| Compound | Space group | Case | Theory | Remark | Result | observed |
|---|---|---|---|---|---|---|
| lead mercury zinc fluoride PbHg2ZnF8 | No. 10 | - | DFT (r2SCAN) | - | calculated lowest direct bandgap including spin-orbit interaction 3.08 eV | - |
| Hf-Ir-Cu compound HfIr2Cu | No. 139 | using the TaIr2Cu cell parameters | revTPSS | - | calculated band-gap energy 0.0 eV | - |
| platinum silicide Pt5Si3 | No. 55 | (011) facet | DFT (r2SCAN) | perhaps lowered by a distortion | surface energy σ 1.2 J m-2 | - |
| 6H-zinc sulphide | No. 186 | - | DFT (r2SCAN) | - | ε_s 8 | ZnS (F-43m): static permittivity 8.9 (300 K, oscillator fit to infrared reflectivity) |
| Y-Ag-Zn compound Y6AgZn5 | No. 65 | - | DFT (r2SCAN) | - | (ρλ)_max (worst transport axis) 17.7 ×10⁻¹⁶ Ω m² | - |
| LiAlSe2O8 | No. 12 | - | DFT (r2SCAN) | - | electron DOS mass m_de 0.62 m0; N_c at room temperature 1.2e+19 cm^-3; energy offset of the second conduction band from the first 1.01 eV; effective hole mass 2.4 m0; density-of-states mass m_d* for holes 3.4 m0; valence band effective density of states N_v at room temperature 1.6e+20 cm^-3 | - |
| Pd3Pt4Sb | I4/mmm | - | DFT (r2SCAN) | - | real part of the dielectric constant at a wavelength of 633 nm -11; dielectric loss factor ε″ at 633 nm wavelength 23 | - |
| ZnSr2AsN | No. 11 | p-type carriers | HSE06 + SOC | - | Seebeck coefficient S at T = 900 K and doping concentration 1e+18 cm⁻³ 592 μV/K; Seebeck coefficient S at T = 900 K and doping concentration 1e+19 cm⁻³ 394 μV/K; Seebeck coefficient S at T = 900 K and doping concentration 1e+20 cm⁻³ 205 μV/K; Seebeck coefficient S at T = 900 K and doping concentration 1e+21 cm⁻³ 50 μV/K | - |
| WGeO4 | No. 113 | - | TPSS | - | average DOS within approximately ±0.4 eV of the Fermi level 0.311 states/eV per atom | - |
| wulfenite (lead molybdate) | No. 88 | at a pressure of 3 GPa | DFT (PBEsol) | without LO-TO splitting | highest-frequency Γ mode without LO–TO splitting 873 cm^-1 | PbMoO4 (tetragonal wulfenite, I41/a) at ambient pressure: highest zone-centre phonon 876 cm⁻¹ (powder, Raman spectroscopy) |
| iron oxide Fe9O10 | No. 2 | - | r²SCAN+U | - | single-crystal elastic constant C11 234 GPa; single-crystal elastic constant C12 117 GPa; single-crystal elastic constant C13 112 GPa; single-crystal elastic constant C22 283 GPa; single-crystal elastic constant C23 128 GPa; single-crystal elastic constant C33 261 GPa | - |
| RbBe2(BO3)F2 (RBBF) | No. 155 | - | DFT (r2SCAN) | - | K_0 56 GPa | - |